First-principles data

Within MACE-MPA-0+D3(BJ) (machine-learned potential), monoclinic C4H8N2O3 (#4) (P = 3 GPa) is found to have a volume of 7.5 Å³ per atom. Experiment gives C4H8N2O3 (P21) at ambient pressure a volume of 8.03 Å³/atom (90 K, diffraction).